antifluorite K2O: calculated and measured properties

Formation energy. Calculations give -1.107 eV/atom with r2SCAN0, -1.359 eV/atom with vdW-DF2, -1.142 eV/atom with r2SCANh, -0.972 eV/atom with HSE06, -1.012 eV/atom with PBE, -1.203 eV/atom with SCAN, -1.218 eV/atom with LAK, -0.984 eV/atom with MACE-MPA-0 (a learned potential that was trained on PBE), at its own relaxed structure and not DFT's, -1.146 eV/atom with PBE+D3, -1.215 eV/atom with r2SCAN+rVV10, -1.167 eV/atom with r2SCAN, -1.064 eV/atom with PBEsol, -1.238 eV/atom with r2SCAN+D3 and -1.229 eV/atom with PET-OMATPES (a learned potential that was trained on r2SCAN), at its own relaxed structure and not DFT's. In the lab it is -86.4 kcal/mol, or -1.25 eV/atom (formation enthalpy, anti-fluorite, 298 K), -361.5 kJ/mol, or -1.249 eV/atom (formation enthalpy, 298 K), -363.2 kJ/mol, or -1.255 eV/atom (formation enthalpy, cubic, 298.15 K) and -361.5 kJ/mol, or -1.2489 eV/atom (formation enthalpy, constant-enthalpy free-energy fit from 298 K).

Static dielectric constant. Calculations give 9.321 with PBE, 7.804 with LDA, 8.678 with PBEsol and 7.94 with r2SCAN. In the lab it is 16 (at 450 MHz).

Heat capacity at 300 K. Calculations give 74.79 J/(K mol K2O) with PBE, 74.07 J/(K mol K2O) with PBEsol and 76.11 J/(K mol K2O) with PET-OMAD-S (machine-learned potential). Measurements give 77.4 J/(mol K) (heat capacity, 298.15 K).

Cohesive energy. Calculations give 2.63 eV/atom with diffusion Monte Carlo on cohesion (with LDA's fixed nodes), 2.662 eV/atom with AFQMC, 2.63 eV/atom with PBE, 2.78 eV/atom with r2SCAN+rVV10, 2.68 eV/atom with r2SCAN, 2.66 eV/atom with AFQMC, on the r2SCAN structure, 2.65 eV/atom with diffusion Monte Carlo, on the r2SCAN structure and 2.66 eV/atom with AFQMC on cohesion (with the RPA's size correction). Measurements give 791 kJ/mol, or 2.73 eV per atom (atomization energy of the solid).

Entropy at 300 K. Calculations give 106.2 J/(K mol K2O) with PET-OMAD-S (machine-learned potential), 106.6 J/(K mol K2O) with PBE and 102.6 J/(K mol K2O) with PBEsol. Measurements give 98.3 J/(mol K) (standard entropy, cubic C1 type, 298 K), 94.14 J/(mol K) (standard entropy, 298 K), 98 J/(mol K) (standard entropy, 298 K) and 94 J/(mol K) (standard entropy, 298 K).

Volume. Calculations give 21.8 Å³/atom with HSE06, 21.29 Å³/atom with r2SCAN+D4, 22.65 Å³/atom with PBE, 21.73 Å³/atom with PBE0, 21.48 Å³/atom with r2SCAN, 23.01 Å³/atom with MACE-MPA-0 (a learned potential that was trained on PBE), at its own relaxed structure and not DFT's, 23 Å³/atom with vdW-DF2, 21.31 Å³/atom with PBEsol, 23.46 Å³/atom with BLYP, 21.53 Å³/atom with optB88-vdW, 21.08 Å³/atom with r2SCAN+D3(BJ)-ATM, 21.48 Å³/atom with r2SCAN+U, 22 Å³/atom with revTPSS and 19.69 Å³/atom with LDA. Experiment gives 22.22 Å³/atom (diffraction).

Lattice constant a. Calculations give 6.363 Å with PBE+D3, 6.363 Å with vdW-DF-cx, 6.554 Å with BLYP, 6.323 Å with r2SCAN+rVV10, 6.479 Å with PBE, 6.378 Å with MS2, 6.389 Å with PBE0, 6.364 Å with r2SCAN, 6.453 Å with B3LYP, 6.347 Å with PBEsol, 6.379 Å with rev-vdW-DF2, 6.373 Å with LAK, 6.392 Å with HSE06 and 6.182 Å with LDA. Experiment gives 6.449 Å (antifluorite), 6.436 Å (anti-fluorite, 298 K) and 6.44 Å (fluorite, X-ray diffraction).

Density. Calculations give 2.39 g/cm³ with HSE06, 2.48 g/cm³ with r2SCAN+rVV10, 2.293 g/cm³ with PBE, 2.43 g/cm³ with vdW-DF-cx, 2.447 g/cm³ with PBEsol, 2.43 g/cm³ with r2SCAN and 2.43 g/cm³ with r2SCAN+U. Measurements give 2.32 g/cm³ (cubic, 293 K, listed as specific gravity), 2.35 g/cm³, 2.3 g/cm³ (cubic) and 2.33 g/cm³ (fluorite, X-ray).